Calculated properties

AgVTeO5 (P2_1/c) by hybrid DFT (HSE06) => calculated band gap Eg 3.84 eV
GePSe (Pnna) by r2SCAN+rVV10 => P–P nearest-neighbor distance 2.22 angstrom, Ge–P nearest-neighbor distance 2.35 angstrom, Ge–Se nearest-neighbor distance 2.35 angstrom
EuNi5In (R-3m) by DFT (r2SCAN) => imaginary part of the interband dielectric function at 3 eV 10, imaginary part of the interband dielectric function at 5 eV 6.3
Nd2Mn3Cu9As7 (P-6) by DFT (r2SCAN) => 450 nm reflectance 49 %, 550 nm reflectance 52 %, 633 nm reflectance 53 %, 650 nm reflectance 53 %
CuPdP2O7 (C2/c) by DFT (r2SCAN) => enthalpy of formation -1.73 eV per atom
LaTaGe, slab cut parallel to the (100) plane, roughly 8 angstroms thick, using the ordered phase's crystallographic axes by TM => density of states N(E) averaged over approximately EF ± 0.2 eV 0.862 states/eV per atom
SbOF3 (P-1), holes by r2SCAN + spin-orbit coupling (remark: The holes are so heavy that they may hop rather than move in bands, which the calculation assumes) => thermoelectric power at room temperature and a carrier density of 1e+18 cm⁻³ 751 uV/K, thermoelectric power at room temperature and a carrier density of 1e+19 cm⁻³ 553 uV/K, thermoelectric power at room temperature and a carrier density of 1e+20 cm⁻³ 354 uV/K, thermoelectric power at room temperature and a carrier density of 1e+21 cm⁻³ 157 uV/K
Ca2YTaO6 (Pc) by DFT (r2SCAN) => pressure coefficient of the band gap dE_g/dP 12.6 meV/GPa, calculated ∂Eg/∂(ln V) -1.63 eV, B 129 GPa
FeSbO2F2 (C2/c) by r2SCAN+U shifted to the HSE06 gap => n∞ 2.05, optical permittivity ε_opt 4.19, n(589 nm) 2.23, birefringence in the long-wavelength limit 0.294, birefringence at 589 nm 0.537, E_onset (direct absorption, α = 1/μm) 2.38 eV
La2YScO6 (R3) by hybrid DFT (HSE06) => harmonic mean of the directional hole effective masses 1.472 m_0, shear modulus (VRH average) 51.55 GPa, polycrystalline Young's modulus (Hill) 137.0 GPa, max. Γ phonon freq. (computed cell) 584.2 1/cm, ΔH_mix relative to LaScO3 (R-3) and LaYO3 (R-3) 6.430 meV atom⁻¹, VRH Poisson's ratio 0.329
NdNiSn (Pnma) by DFT (r2SCAN) => enthalpy of formation -0.65 eV per atom
MnGa2Br6 (C2/c) by r2SCAN+U+rVV10 => net magnetic moment μ 0.00 μB per atom
Sr2PdIrO6 (C2/m), at 300 K by DFT (r2SCAN) => size of cubic forces relative to harmonic forces in per cent for classical thermal motion 16, percent of heat-carrying phonon scattering due to four-phonon processes 9, Wigner coherence term as a percentage of total κL 4
pyrite-type GeN2 by GW (G0W0@r2SCAN) => calculated widest gap in the density of states around EF 3.960 eV, calculated HOMO-LUMO energy gap ΔEHL 3.960 eV
Y2NiGa8 (P4/mmm) by DFT (r2SCAN) => enthalpy of formation -0.50 eV per atom
SrAl3 (100) surface (Cmcm) by DFT (r2SCAN) => vacuum work function 3.30 eV
Pt3In0.25Zn0.75 (Pm-3m), chemically disordered alloy by DFT (r2SCAN) => average volume per atom 15.1 Å^3/atom
TiMnH (P4/mmm) by DFT (r2SCAN) => maximum on-site magnetic moment 2.95 Bohr magnetons, saturation magnetisation μ_0M_s 0.00 T, magnitude of the spin polarization at the Fermi level 0.00 %, FM stabilisation energy against the most favourable competing order -147 meV per magnetic atom
Fe2AlB2 (P4/mbm) by DFT (r2SCAN) => maximum on-site magnetic moment 1.57 Bohr magnetons, saturation magnetisation μ_0M_s 0.79 T, magnitude of the spin polarization at the Fermi level 79 %, FM stabilisation energy against the most favourable competing order 15 meV per magnetic atom; vs experiment: Fe2AlB2 (Cmmm): ordered moment 1.19 μB (powder, for Fe, 2 K, saturation magnetization per Fe atom); FeAl0.5B (alloy, Cmmm): saturation moment per atom 0.488 μB (5 K, SQUID saturation magnetization)
Al2NP (P3m1), at a pressure of 7.5 GPa by DFT-PBEsol => lowest optical phonon frequency at Γ (imaginary shown as negative) 139.3 1/cm
m-ZrO2, complex of nitrogen at the oxygen position and nitrogen at the oxygen position by DFT (r2SCAN) => trap level Et − Ev (4+/3+) 0.84 eV, trap level Et − Ev (3+/2+) 1.59 eV, trap level Et − Ev (2+/+) 1.89 eV, trap level Et − Ev (+/2-) 1.91 eV
RuGa3 (P4_2/mnm), electron carriers by HSE06 + spin-orbit coupling => thermoelectric power at room temperature and a carrier density of 1e+18 cm⁻³ -499 uV/K, thermoelectric power at room temperature and a carrier density of 1e+19 cm⁻³ -303 uV/K, thermoelectric power at room temperature and a carrier density of 1e+20 cm⁻³ -131 uV/K, thermoelectric power at room temperature and a carrier density of 1e+21 cm⁻³ -66 uV/K
C15H15Br2Cu2N3O3 (P-1) by r2SCAN+rVV10 => C24 1.1 GPa, C25 -0.8 GPa, C26 -4.3 GPa, C34 5.8 GPa, C35 -1.6 GPa, C36 -1.6 GPa
Zr3TiN4 (R-3m) by PBEsol with the coupling to phonons => Sommerfeld constant γ 11.03 mJ/(mol K²)